Computed values

Calculations on rhombohedral F$_{3}$GeLi (space group R-3) with r2SCAN+rVV10 yield a volume of 13.6 Å³ per atom.
Calculations on valence-band holes in rhombohedral NaO$_{12}$P$_{3}$Sn$_{2}$ (space group R-3) with r2SCAN + spin-orbit coupling (remark: The holes are so heavy that they may hop rather than move in bands, which the calculation assumes) yield a Seebeck coefficient at 900 K (doping 1e+18 per cm³) of 859 μV/K, a Seebeck coefficient at 900 K (doping 1e+19 per cm³) of 660 μV/K, a Seebeck coefficient at 900 K (doping 1e+20 per cm³) of 462 μV/K and a Seebeck coefficient at 900 K (doping 1e+21 per cm³) of 265 μV/K.
With DFT (r2SCAN), we obtain for Ag replacing Ni ($\mathrm{Ag_{Ni}}$) (next to 3 Al and 9 Ni) in rhombohedral AlCuNi$_{2}$ (space group R-3m) (25% Ag) a lattice constant a of 2.670 Å, a lattice constant c of 49.43 Å, a mean distance from the doped site to its 12 nearest neighbours of 2.717 Å and a change in volume per atom of 9.205 %.
Calculations on the (100) surface of YAgS2 (space group P2/m) (6.5 Å film) with r2SCAN+SOC yield a calculated band gap of 2.38 eV.
With DFT (r2SCAN), we obtain for hexagonal NiOSZn (space group P6$_{3}$mc) a Curie Weiss temperature of -152 K.
Calculations on monoclinic AsCsHgSe$_{3}$ (space group P2$_{1}$/c) with r2SCAN+rVV10 yield a bulk over shear modulus of 2.48, a longitudinal sound speed of 2.12 km/s, a transverse sound speed of 1.09 km/s, a mean sound speed of 1.22 km/s, a Debye temperature of 114 K and a minimum lattice thermal conductivity of 0.24 W/(m K).
Calculations on triclinic MoPt$_{4}$Rh$_{4}$ (space group P1) with DFT (r2SCAN) yield a states at the Fermi level of 1.05 per eV per atom.
With r2SCAN+U, we obtain for monoclinic MnO$_{3}$Sc (space group P2$_{1}$/c) a bulk over shear modulus of 1.92, a longitudinal sound speed of 7.06 km/s, a transverse sound speed of 3.91 km/s, a mean sound speed of 4.36 km/s, a Debye temperature of 592 K and a minimum lattice thermal conductivity of 1.7 W/(m K).
With hybrid DFT (HSE06), we obtain for a vacant Bi site ($\mathrm{Va_{Bi}}$) in sillenite Bi$_{12}$O$_{20}$Ti a transition level above valence band (+2/+1) of 0.62 eV, a transition level below conduction band (+2/+1) of 2.91 eV, a transition level above valence band (+1/0) of 1.22 eV and a transition level below conduction band (+1/0) of 2.31 eV.
Calculations on tetragonal Co$_{2}$HfSi$_{2}$ (space group I4/mmm) with DFT (r2SCAN) yield a rms displacement along one axis at 298 K (Hf) of 0.065 Å, a rms displacement along one axis at 298 K (Co) of 0.057 Å and a rms displacement along one axis at 298 K (Si) of 0.060 Å.
With DFT (PBEsol), we obtain for orthorhombic FeIn$_{2}$RuSc$_{2}$ (space group Amm2) (+3.6% uniaxial strain along [100], other dimensions held) a lowest optical phonon at the zone centre (negative if imaginary) of 105.3 cm⁻¹.
With DFT (r2SCAN), we obtain for rhombohedral GeNiO$_{3}$ (space group R-3) a lowest optical phonon at the zone centre (negative if imaginary) of 179.0 cm⁻¹.
With DFT (PBEsol), we obtain for tetragonal AuHfMn (space group I4mm) (remark: not the ground state) a bulk modulus of 147 GPa.
With DFT (r2SCAN), we obtain for a tetragonal CuGa$_{4}$Ir$_{3}$Sr$_{2}$(112) slab (space group P-4m2) (top layer IrGa, then Sr$_{2}$IrCuGa$_{2}$) a work function of 3.67 eV.
Calculations on LiAu3TiTe4 (space group P-43m) with r2SCAN+rVV10 shifted to the HSE06 gap yield a direct absorption at 589 nm of 27 per μm and an efficiency of an ideal solar cell 0.5 μm thick by direct absorption of 21.8 %.
With r2SCAN+rVV10, we obtain for rhombohedral I$_{8}$K$_{3}$Na$_{3}$Sn (space group R-3m) an electrons per atom (filled shells, K 3p) of 6.0, a band centre from the valence band top (filled shells, K 3p) of -13.26 eV, an electrons per atom (filled shells, Sn 5s) of 2.0, a band centre from the valence band top (filled shells, Sn 5s) of -5.16 eV, an electrons per atom (filled shells, Sn 5p) of 1.7 and an electrons per atom (filled shells, I 5p) of 5.6.
Calculations on Nd on Cu's site in Cu2Al2SeS3 (space group C2) with hybrid DFT (HSE06) (remark: 4f levels left out) yield a transition level above valence band (+2/+1) of 1.50 eV, a transition level below conduction band (+2/+1) of 1.35 eV, a transition level above valence band (+1/0) of 1.82 eV, a transition level below conduction band (+1/0) of 1.03 eV, a transition level above valence band (0/-1) of 2.72 eV and a transition level below conduction band (0/-1) of 0.13 eV.
With PET-OMAD-S (machine-learned potential), we obtain for hexagonal PdScSn (space group P-62m) an energy of formation of -0.91 eV per atom.
Calculations on hexagonal C(0001) grown on cubic CdF$_{2}$(111) with r2SCAN+rVV10 yield a shortest distance across of 3.01 Å and an interface dipole of -0.460 eV.
Measurements on Cu2ZnGeSe4 (I-42m) find a volume of 21.73 Å³/atom (diffraction). With PBEsol0, we obtain for stannite CZGSe a volume of 21.3 Å³ per atom.
With DFT (r2SCAN), we obtain for orthorhombic AlAu$_{14}$Cu (space group Amm2) a states at Fermi level with spin-orbit coupling of 0.30 per eV per atom.
With DFT (r2SCAN), we obtain for monoclinic O$_{8}$Sr$_{2}$Zr$_{3}$ (space group C2/m) an energy of formation of -3.57 eV per atom.
Calculations on orthorhombic GeSe$_{3}$TeZr (space group Cmc2$_{1}$) with r2SCAN+rVV10 yield a quadrupole coupling size (Ge) of 57.8 MHz, a highest NQR line (Ge) of 9.59 MHz, a field gradient Vzz (Te) of -28.9 ×10²¹ V/m² and a field gradient's asymmetry (Te) of 0.44.
With r2SCAN+rVV10 with independent particles and HSE06's gap, at long wavelengths, we obtain for orthorhombic Al$_{2}$Ca$_{5}$Sb$_{6}$ (space group Pbam) a long-wave birefringence by independent particles of 0.369 and a long-wave refractive index by independent particles of 3.41.